At the r²SCAN level, cesium tetrafluoroaluminate (CsAlF4) (Pnma, #62) shows a formation enthalpy of -3.6 eV atom⁻¹. At the HSE06 level, indium at the silicon position (next to 4 Nb, 9 Si and 1 Ti) in TiNb2Si6 (C222, #21) (1 in 24) shows an energy of substitution of 1.9 eV. At the r²SCAN level, a neutral oxygen vacancy defect in MgHfGe3O9 (R-3, #148) (O-rich) shows a formation energy of 5.3 eV. According to r2SCAN shifted to the HSE06 gap with spin–orbit coupling, Cs4PoS (P4/mmm) has a calculated absorption edge offset above E_g of 0.33 eV, an absorption threshold for vertical transitions at α = 10 μm⁻¹ of 2.78 eV, an α_direct at λ = 589 nm of 0.61 per μm and an ideal solar cell efficiency η (thickness L = 0.5 μm, direct absorption) of 17.6 %. According to r2SCAN with spin–orbit coupling, holes in ThCu2Si2 (I4/mmm) (remark: The undoped crystal's own electrons and holes change the coefficient by 10 μV/K or more up to 10²¹ per cm³ at 300 K, up to 10²¹ at 600 K and up to 10²¹ at 900 K, and the second set's often at heavier doping and lower temperature too. Those values, of which some even have their sign reversed, hang on the overlap, and on giving electrons and holes the same relaxation time. r2SCAN can close a real gap) has a S at carrier concentration 1e+18 cm⁻³ and T = 900 K of -3 uV/K, a S at carrier concentration 1e+19 cm⁻³ and T = 900 K of -2 uV/K, a S at carrier concentration 1e+20 cm⁻³ and T = 900 K of -2 uV/K and a S at carrier concentration 1e+21 cm⁻³ and T = 900 K of 1 uV/K. At the PET-OMAD-S (machine-learned potential) level, magnesium telluride (MgTe) (Cmc21, #36) shows an average volume per atom of 33 Å³ per atom. As measured, MgTe (P63mc) has a volume of 32.42 Å³/atom (diffraction). According to HSE06, CaSn2O4 (Imma) has a calculated band-gap energy of 2.4 eV. According to r²SCAN, Ag4SO4 (I-42m, #121) has a bulk modulus K of 71 GPa. At the r2SCAN+rVV10 level, ordered SnTe0.5Se1.5 (Pm, #6) shows a bulk modulus K of 30 GPa. At the r2SCAN+rVV10 level, CrHf3Se8 (R-3m, #166) (at 600 K) (remark: metallic, and in good metals electrons carry most of the heat; the lattice part leaves out scattering by electrons, so may be too high) shows a κ_L of 2.6 W m⁻¹ K⁻¹, an isotopically pure lattice thermal conductivity of 2.6 W m⁻¹ K⁻¹, a κ_ph with boundary scattering for 100 nm grains of 1.8 W m⁻¹ K⁻¹, a phonon thermal diffusivity D_ph of 1.5 mm²/s, a volumetric specific heat at constant volume of 1.66 MJ/(m³ K) and a C_v-weighted anharmonic phonon linewidth as % of frequency of 3.0. At the r²SCAN level, Ca2PdGa3 (P63/mmc, #194) shows an unscreened intraband plasma energy of 4.28 eV, a minimum Drude plasma frequency over polarization directions of 4.08 eV, an energy of the lowest plasmon mode of 13.35 eV, a plasmonic FOM (−Re ε/Im ε) at 633 nm of 0.60, a solar absorptivity of the opaque material of 38 % and a luminous transmittance of a 10 nm thick film of 30 %. At the r²SCAN level, iron ditelluride (FeTe2) (C2/m, #12) shows a DOS at E_F of 0.49 per eV per atom. According to r²SCAN, Ti8Mo2Os (C2/m) has an ω_p of 2.87 eV, a √⟨v_F²⟩ of 2.30 ×10⁵ m/s, a figure of merit ρ_0λ of 15.5 ×10⁻¹⁶ Ω m², a minimum plasma energy ħω_p of 2.77 eV, a maximum plasma energy ħω_p of 2.93 eV and a ρ_0λ along the best axis of 14.2 ×10⁻¹⁶ Ω m². According to PBEsol+U, CuAlGaS3Br (Cm, #8) has an average volume per atom of 21 Å³ per atom. According to GW (G0W0@r2SCAN), TlTbS2 (R-3m, #166) (remark: 4f levels left out) has a calculated band-gap energy of 2.6 eV. According to r²SCAN, CaMn2Au4 (I4/mmm, #139) has a calculated band-gap energy of 0.0 eV. At the r²SCAN level, LiLa2CuO2Te2 (P-4m2, #115) shows an effective mass of electrons of 1.00 mₑ. At the r²SCAN level, BaZnSn (P63/mmc, #194) shows a shear modulus of 29.1 GPa, a Young modulus of 70.2 GPa, a Poisson ratio of 0.20, a crystal density of 5.61 g/cm³, a modulus of hydrostatic compression of 38.8 GPa and a universal elastic anisotropy (A_U) of 0.26. According to r²SCAN, Hf3P4 (I-43d, #220) has an average volume per atom of 17 Å³ per atom. According to r2SCAN+rVV10 with HSE06 band edges, cubic YSb(100) on top of rhombohedral Sr3P2O8(01-12) (remark: this method failed a lab check: a barrier's change between two metals on one substrate) has an n-type Schottky barrier of 2.72 eV and a p-type Schottky barrier of 4.82 eV. At the r2SCAN with HSE06 band edges level, a copper-on-magnesium antisite defect in CuMg2AlSe4 (I-42m, #121) (remark: further charges may be stable) shows a number of singly occupied orbitals in the 0 charge state of 1 and a number of singly occupied orbitals in the -1 charge state of 0.00. According to r²SCAN, Ga3AlSeS5 (Cm, #8) has a crystal density of 3.519 g/cm³, an average nearest-neighbour interatomic distance of 2.277 Å, an a of 12.51 Å, a cell length b of 3.688 Å, a c of 10.78 Å and an angle between the a and c axes of the conventional cell of 115.5 degrees. At the r²SCAN level, CaHf2Rh3 (P4/mmm) shows a 450 nm reflectance of 33 %, a 550 nm reflectance of 40 %, a 633 nm reflectance of 50 % and a 650 nm reflectance of 52 %. At the r2SCAN+rVV10 level, cobalt at the silicon position (site 4 of 7) in ordered Sn0.1Ge0.2Si0.7 (Imm2, #44) (1 in 35) shows an energy of substitution of 1.7 eV.